Computed values

HSE06 hybrid DFT predicts that Li6OCl4 (R-3c, #167) has a theoretical electronic band gap of 5.8 eV.
r2SCAN+rVV10 predicts that beta-Zr2N2S has a theoretical electronic band gap of 0.9 eV. In the lab, Zr2N2S (P63/mmc) shows an optical gap of 2.9 eV (film, nanostructure, 99 nm, ellipsometry).
r2SCAN meta-GGA predicts that NdCuO2 (R-3m, #166) (remark: 4f levels left out) has a theoretical electronic band gap of 2.6 eV. Experimentally, it has an optical gap of 3.14 eV (powder).
HSE06 hybrid DFT gives Ca2MnBr6 (C2/m, #12) a theoretical electronic band gap of 4.7 eV.
PBEsol+SOC predicts that Fe4Pt (I4/m) (spins parallel) has a theoretical electronic band gap of 0.0 eV.
HSE06 hybrid DFT predicts that TlAg3TiSe4 (P-43m, #215) has a theoretical electronic band gap of 2.2 eV.
HSE06 hybrid DFT gives Ga4AlBAs4Sb2 (Cm, #8) a theoretical electronic band gap of 1.1 eV.
HSE06 hybrid DFT predicts that sulvanite Cu3NbTe4 (P-43m) has a theoretical electronic band gap of 1.5 eV.
r2SCAN meta-GGA gives Ca3MnSc3Se8 (R-3m, #166) a theoretical electronic band gap of 0.0 eV.
HSE06 hybrid DFT gives BaAsO2Cl (Cmcm, #63) a theoretical electronic band gap of 4.2 eV.
HSE06 hybrid DFT gives La4CoO8 (Cmmm, #65) a theoretical electronic band gap of 2.4 eV.
HSE06 hybrid DFT gives CsCl-type PdIn (+2.25% strain along [111], no Poisson relaxation) a theoretical electronic band gap of 0.0 eV. In the lab, unstrained PdIn (B2, Pm-3m) shows a band gap of 0 eV (a metal, no gap).
HSE06 hybrid DFT gives Sr2OPo (P4/nmm, #129) (shear strain of +3% between the [001] and [110] directions) a theoretical electronic band gap of 2.6 eV.
DFT (PBEsol) gives MgSiN2 (R3m, #160) a theoretical electronic band gap of 1.6 eV. As measured, MgSiN2 (Pna21) has a band gap of 5.6 eV (X-ray emission and absorption).
HSE06 hybrid DFT predicts that C5H6O4Zn (P2/c, #13) has a theoretical electronic band gap of 6.8 eV.
HSE06 hybrid DFT predicts that Sr4PtO6 (R-3c) has a theoretical electronic band gap of 4.0 eV.